Computed values

With DFT (r2SCAN), we obtain for NbO-type WN a R(450 nm) of 52 %, a R(550 nm) of 48 %, a R(633 nm) of 45 % and a R(650 nm) of 45 %.
With hybrid DFT (HSE06), we obtain for Sc3VRu4 in P4/mmm a density of states within about 0.2 eV of the Fermi energy of 0.325 states/eV per atom, a Voigt–Reuss–Hill shear modulus of 91.56 GPa, an aggregate Young's modulus Y (VRH) of 235.4 GPa, a second-order elastic constant C$_{11}$ of 374.2 GPa, a second-order elastic constant C$_{12}$ of 90.89 GPa and a second-order elastic constant C$_{13}$ of 95.13 GPa.
With r2SCAN+D4, we obtain for kawazulite (Bi$_2$Te$_2$Se) a κ$_{lat}$ along the a axis at 300 K from the phonon Boltzmann equation in r2SCAN of 2.39 W/m·K, a b-axis lattice thermal conductivity at 300 K from the Boltzmann transport equation with r2SCAN of 2.39 W/m·K, a κ$_{ph}$ ∥ c (300 K, BTE, r2SCAN) of 0.65 W/m·K, a four-phonon scattering rate of heat-carrying phonons normalized to their total rate at 300 K (Boltzmann equation, r2SCAN functional) of 8.0 %, a κ-weighted median phonon MFP (r2SCAN, BTE, 300 K) of 44.7 nm and an average LTC at 300 K excluding isotope scattering, from r2SCAN Boltzmann transport calculations of 1.82 W/m·K. Experiment gives it a thermal conductivity of 1.26 W/(m K) (in the basal plane, 300 K, less the electrons' part, lattice part) and a thermal conductivity of 1.56 W/(m K) (total, zero Seebeck coefficient).
Calculations on TiLaO in P4/nmm, no. 129 with rVV10 (remark: without LO-TO splitting) yield a highest phonon wavenumber at q = 0 (without LO–TO splitting) of 330 cm^-1.
With DFT (r2SCAN), we obtain for AuMg$_2$ in Pnma, no. 62 an average QTAIM charge of Mg of 1.53 e and an average QTAIM charge of Au of -3.05 e.
Calculations on In$_2$Ir$_4$EuGe$_4$ in I$\bar{4}$2m, no. 121 with r2SCAN shifted to the HSE06 gap yield a computed energy difference ΔE (absorption onset minus band gap) of 0.48 eV, a direct absorption edge (α = 10 μm⁻¹) of 0.91 eV, an absorption coefficient at 589 nm from direct transitions of 25 per μm and an ideal solar cell efficiency for a 0.5 μm thick absorber with direct absorption only of 5.1 %.
Calculations on ThNaKF$_6$ in P$\bar{3}$, no. 147 with DFT (r2SCAN) yield a 1D u$_{rms}$(K) at 0 K of 0.059 Å, a 1D u$_{rms}$(Na) at 0 K of 0.071 Å, a 1D u$_{rms}$(Th) at 0 K of 0.029 Å and a 1D u$_{rms}$(F) at 0 K of 0.066 Å.
Calculations on CuC4N10H10Br2 in P-1 with r2SCAN+rVV10 yield a B/G of 1.66, a longitudinal sound velocity of 3.70 km/s, a transverse speed of sound of 2.14 km/s, an average sound speed v$_{avg}$ of 2.38 km/s, a Θ$_D$ of 323 K and a minimum lattice thermal conductivity κ$_{min}$ of 0.93 W/m·K.
Calculations on tetragonal CdSiAs$_2$ (110) on a cubic CuBr (110) substrate with r2SCAN+rVV10 with HSE06 band edges (remark: this method missed its lab check) yield a valence band discontinuity ΔE$_v$ (positive if higher in CdSiAs$_2$) of 0.41 eV and a conduction band discontinuity ΔE$_c$ (positive if higher in CdSiAs$_2$) of -0.33 eV.
Calculations on Tl$_2$Hg$_2$Ba in P4$_2$/mnm, no. 136 with DFT (r2SCAN) yield an absorptive part of the interband relative permittivity at 0.5 eV of 73, an absorptive part of the interband relative permittivity at 0.75 eV of 52, an absorptive part of the interband relative permittivity at 1 eV of 40, an absorptive part of the interband relative permittivity at 1.25 eV of 38, an absorptive part of the interband relative permittivity at 1.5 eV of 33 and an absorptive part of the interband relative permittivity at 2 eV of 24.
Calculations on PbSb$_2$Te$_4$ in R$\bar{3}$m, no. 166 with r2SCAN and r2SCAN+rVV10 yield a frequency of the highest polar LO mode of 163 cm^-1.
Calculations on PtLuP in F$\bar{4}$3m, no. 216 with HSE06 with spin-orbit coupling yield a HSE06 band gap including spin–orbit coupling of 0.30 eV, a signed inversion gap at the HSE06 level (positive if normal, negative if inverted) of -0.96 eV and a topologically nontrivial band gap calculated with HSE06 of 0.30 eV.